Calculated properties

AlCu [P6_3/mmc, #194]
functional: DFT (r2SCAN)
mean atomic volume: 13.2 Å³/atom
expt.: AlCu (C2/m): volume 14.03 Å³/atom (diffraction)

Rb4Mn3F12 [I4_1/amd, #141]
functional: r2SCAN+U
mean atomic volume: 16.0 Å³/atom

Al [Fm-3m, #225], at 12 GPa
functional: PET-OMAD-S (machine-learned potential)
mean atomic volume: 14.4 Å³/atom
expt.: Al (Fm-3m) at ambient pressure: volume 16.41 Å³/atom (diffraction)

Ta4W4NiSe [P4/nmm, #129]
functional: r2SCAN+rVV10
mean atomic volume: 16.6 Å³/atom

In3BSb4 [P-43m]
functional: DFT-PBEsol
mean atomic volume: 29.8 Å³/atom

HfNbB2 [R-3m, #166]
functional: DFT-PBE
mean atomic volume: 13.2 Å³/atom

hexagonal NbB2
functional: DFT (r2SCAN)
mean atomic volume: 9.2 Å³/atom

SrAu2 [P6/mmm, #191]
functional: r2SCAN+rVV10
mean atomic volume: 24.8 Å³/atom
expt.: SrAu2 (Imma): volume 24.15 Å³/atom (diffraction)

Pa2Pt2In [P4/mbm, #127]
functional: DFT (r2SCAN)
mean atomic volume: 22.2 Å³/atom

D022 TiAl3 [I4/mmm, #139]
functional: DFT-PBE
mean atomic volume: 15.9 Å³/atom

Si [P6122]
functional: DFT (r2SCAN)
mean atomic volume: 21.9 Å³/atom
expt.: Si (Fd-3m): volume 20.02 Å³/atom (300 K, diffraction)

Ta2Be [I4/mcm, #140]
functional: DFT-PBEsol
mean atomic volume: 14.5 Å³/atom